DFT results

PET-OMat-S (machine-learned potential) gives Tl2SbBi (space group F-43m) a volume of 41.1 Å³ per atom.

r2SCAN predicts that La3Rh2Ga9 (space group Immm) has a volume of 19.2 Å³ per atom.

AM05 predicts that ordered Ga0.5Al0.5O (space group No. 166) (under uniaxial strain of -1.2% in the [1-100] direction) has a volume of 10.3 Å³ per atom.

r²SCAN+rVV10 predicts that PbNa4Si2Se6 (space group No. 5) has a volume of 24.7 Å³ per atom.

PET-MAD-S 1.6 (machine-learned potential) predicts that SnIn3Cu8 (space group No. 160) has a volume of 14.8 Å³ per atom.

r2SCAN predicts that CsYN4H8 (space group No. 15) has a volume of 12.6 Å³ per atom.

r2SCAN predicts that Mg2HfTiAg8 (space group Immm) has a volume of 17.5 Å³ per atom.

r2SCAN gives VSCl (space group No. 12) a volume of 21.1 Å³ per atom.

r2SCAN predicts that RhTi3 (space group No. 223) has a volume of 15.7 Å³ per atom.

r²SCAN+D4 gives Bi3S3O2 (space group I4/mmm) a volume of 20.6 Å³ per atom. In the lab, it shows a volume of 20.31 Å³/atom (diffraction).

r²SCAN+SOC predicts that Pt2CuGa (space group I4/mmm) has a volume of 13.9 Å³ per atom.

r2SCAN gives Pd6Se (space group No. 166) a volume of 15.4 Å³ per atom.

LDA gives Ca2PdNiZn (space group Imm2) a volume of 18.8 Å³ per atom.

r2SCAN gives FeMn2Sr8N8 (space group No. 12) a volume of 18.9 Å³ per atom.

r2SCAN predicts that MgZn3Te4 (space group Pm) has a volume of 29.9 Å³ per atom.

SevenNet-0 (machine-learned potential) predicts that Ni2FeB (space group No. 62) has a volume of 9.6 Å³ per atom.